Calculations on tetragonal Ru2NbGe (I4/mmm) with r2SCAN yield an average volume per atom of 14.7 A^3/atom.
With r2SCAN, we obtain for triclinic Rh4Cu6NiRu (P-1) an average volume per atom of 12.5 A^3/atom.
Calculations on TlSe-type TlInSe2 with vdW-DF2 yield an average volume per atom of 32.8 A^3/atom. In the lab, it shows a volume of 27.77 Å³/atom (diffraction).
Calculations on orthorhombic HfZr3N4 (Pmmm) with r2SCAN yield an average volume per atom of 11.9 A^3/atom.
With PBEsol, we obtain for half-Heusler TiNiGe (F-43m) (+1.6% uniaxial strain along [111]) an average volume per atom of 14.7 A^3/atom.
With r2SCAN, we obtain for monoclinic Nb10C7 (C2/m) an average volume per atom of 13.0 A^3/atom.
With r2SCAN, we obtain for orthorhombic Ba2Cu3P4 (Ibam) an average volume per atom of 19.9 A^3/atom.
With r2SCAN, we obtain for trigonal BePb5S4Te2 (P3m1) an average volume per atom of 33.7 A^3/atom.
Calculations on tetragonal Pd5HgSb (P4/mmm) with r2SCAN yield an average volume per atom of 17.4 A^3/atom.
With r2SCAN, we obtain for rhombohedral Fe5Ni2 (R-3m) an average volume per atom of 11.5 A^3/atom.
Calculations on monoclinic Tl2Sr2NpO6 (C2/m) with r2SCAN yield an average volume per atom of 19.5 A^3/atom.
With PBEsol, we obtain for NdMgPO (R-3m) an average volume per atom of 18.3 A^3/atom.
With PBEsol, we obtain for Mg2Si (Fm-3m) an average volume per atom of 21.1 A^3/atom. When it is measured, the volume is 21.22 Å³/atom (diffraction).
Calculations on cubic C (Fd-3m) with PBEsol yield an average volume per atom of 5.6 A^3/atom. Experiment gives C (Fd-3m) a volume of 5.67 Å³/atom (293 K, diffraction).
Calculations on orthorhombic Zr3Pd2Zn9 (Immm) with r2SCAN yield an average volume per atom of 15.9 A^3/atom.
With r²SCANh, we obtain for tetragonal KBH4 (P4_2/nmc) an average volume per atom of 11.9 A^3/atom. Measurements on it find a volume of 12.01 Å³/atom (diffraction).
Calculations on tetragonal Zn8PdPt (P4/m) with PBEsol yield an average volume per atom of 13.7 A^3/atom.
With r²SCAN+rVV10, we obtain for monoclinic Li2CaThTe4 (P2/m) an average volume per atom of 29.9 A^3/atom.
Calculations on orthorhombic In2O3 (Cmc2_1) (+3% biaxial strain parallel to (001)) with HSE06 yield an average volume per atom of 20.3 A^3/atom. Measurements on unstrained In2O3 (R-3c) find a volume of 12.61 Å³/atom (diffraction).
With r2SCAN, we obtain for Sc3Ti5N8 (R-3m) an average volume per atom of 10.1 A^3/atom.
Calculations on orthorhombic Y2Ru5Zn5 (Pmmm) with r2SCAN yield an average volume per atom of 16.5 A^3/atom.
With SevenNet-l3i5 (machine-learned potential), we obtain for monoclinic SrCaTeO5 (Cm) an average volume per atom of 16.3 A^3/atom.
With r2SCAN, we obtain for hexagonal NbP (P-6m2) an average volume per atom of 16.0 A^3/atom.
Calculations on hexagonal Hf2W3N6 (P6_3/mcm) with r2SCAN yield an average volume per atom of 11.1 A^3/atom.